Task: estimate the HSE06 result for KLiGa2Sb2 (P3m1).
Answer: calculated lowest direct bandgap 0.90 eV

Q: What does PBEsol give for CsCl-type CoAl (9 GPa)?
A: The elastic constant C44 is 175.3 GPa, the Poisson's ratio (Voigt–Reuss–Hill average) is 0.255, the speed of sound (longitudinal, polycrystalline) is 7.905 km s⁻¹, the transverse acoustic velocity vT in polycrystalline form is 4.535 km s⁻¹ and the elastic Debye temperature θD is 679.1 K.
In experiments on CoAl (Pm-3m) at ambient pressure, the Debye temperature is 630 K (calorimetric, adiabatic low-temperature calorimetry).

Q: What does GW (G₀W₀@PBE) give for rock-salt CaS (Fm-3m, #225) (2 GPa)?
A: The calculated min. direct gap is 4.939 eV.
Experiment gives CaS (Fm-3m) at ambient pressure a smallest direct gap of 5.3 eV.

Task: estimate the r2SCAN result for NaVO3 (P4mm, #99).
Answer: total magnetic moment per atom 0.00 Bohr magnetons per atom

Task: estimate the Stillinger-Weber (force field) result for ordered ZnS0.5Te0.5 (P-4m2, #115) (+3% (001) biaxial strain).
Answer: average volume per atom 24.8 Å³/atom

Task: estimate the HSE06@PBE result for ordered In0.5Ga0.5P (P3m1, #156) (under uniaxial strain of +1.2% in the [0001] direction).
Answer: calculated min. direct gap 1.379 eV
In experiments on unstrained In0.5Ga0.5P (alloy, F-43m), the band gap is 1.9 eV (298 K, direct, disordered, lattice-matched to GaAs, spectroscopic ellipsometry).

Q: What does PBEsol with the coupling to phonons give for CaHgPb6 (Fm-3m, #225)?
A: The γ is 13.01 mJ/(mol K²).

Q: What does PET-OMAD-S (machine-learned potential) give for Nb2BAs (P63/mmc, #194)?
A: The elastic constant C44 is 166.6 GPa, the Poisson's ratio (Voigt–Reuss–Hill average) is 0.242, the speed of sound (longitudinal, polycrystalline) is 6.548 km s⁻¹, the transverse acoustic velocity vT in polycrystalline form is 3.818 km s⁻¹ and the elastic Debye temperature θD is 515.8 K.

Task: estimate the GW (G₀W₀@LDA) result for ordered AlP0.5Sb0.5 (P-4m2, #115) (1 GPa).
Answer: calculated band gap 1.03 eV

Task: estimate the r2SCAN+U result for Ba2TiVO6 (I4mm).
Answer: E_form -3.14 eV per atom

Task: estimate the r2SCAN, of the electrons alone, at long wavelengths result for SrNb2O6 (Pmc21, #26).
Answer: RI 2.264 and refractive index anisotropy (Δn) 0.086

Task: estimate the HSE06 result for Tb2O3 (R-3c) (remark: 4f levels left out).
Answer: calculated lowest direct bandgap 6.07 eV
When Tb2O3 (Ia-3) is measured, the band gap is 3.7 eV.

Task: estimate the r2SCAN+rVV10 result for LiLu2CuTe4 (P-1, #2).
Answer: calculated lowest direct bandgap 1.18 eV

Task: estimate the r2SCAN+D4 result for Zn3Te2I2 (P-4m2).
Answer: total magnetic moment per atom 0.00 Bohr magnetons per atom

Task: estimate the an independent-particle absorption spectrum (r2SCAN+rVV10, shifted to HSE06's gap) result for Li3AuS2 (Ibam, #72) (gap: HSE06, wavelength: 589, thickness: 500).
Answer: calculated absorption onset relative to the band gap 0.59 eV and variation of the optical absorption onset with polarisation 0.49 eV

Q: What does PBE+D3(BJ) give for an ultrathin sheet of SnPtS2Se2 (P2/m, #10) (layer count 2)?
A: The cleavage energy Ecl is 0.44 J/m2.

Q: What does PBEsol+DMFT at 600 K, paramagnetic give for MnB2O4 (I422, #97) (double counting: following, kelvin: 600)?
A: The paramagnetic DFT+DMFT gap is 6.6 eV, the maximum persistent local moment μ_loc (one Cartesian component, paramagnetic DMFT) is 4.9 μB and the maximum root-mean-square z component of the instantaneous local moment in DMFT is 4.91 μB.

Task: estimate the r2SCAN result for NpVB4 (Cmmm, #65).
Answer: ρ 9.04 g/cc, energy relative to competing phases 13 meV/atom, E_coh 6.32 eV per atom and DOS(EF) 0.37 per eV per atom

Q: What does PBEsol give for SrCaNi5Zn5 (Cmm2)?
A: The density of states N(E) averaged over approximately EF ± 0.4 eV is 0.590 states/eV per atom.

Task: estimate the PBEsol result for a (001) film of SrSi2 (about 8 Å thick, with Ge for the outermost Si).
Answer: workfunction 3.63 eV

Task: estimate the PBEsol result for the NbW2Si6(100) surface (C2/m, #12) (film 11.9 angstroms in thickness).
Answer: density of states N(E) averaged over approximately EF ± 0.2 eV 0.358 states/eV per atom

Q: What does PET-MAD-S 1.6 (machine-learned potential) give for rock-salt ScN (Fm-3m) (+1.6% uniaxial strain along [110])?
A: The strain energy is 3.337 meV/atom and the uniaxial stress (+ tensile, − compressive) is 5.986 GPa.

Task: estimate the r2SCAN+rVV10 result for TiCuGaSi (Pmmm, #47).
Answer: calculated band gap 0.00 eV

Q: What does r2SCAN+D3 give for AsCl9 (C2/c, #15)?
A: The total magnetic moment per atom is 0.00 Bohr magnetons per atom.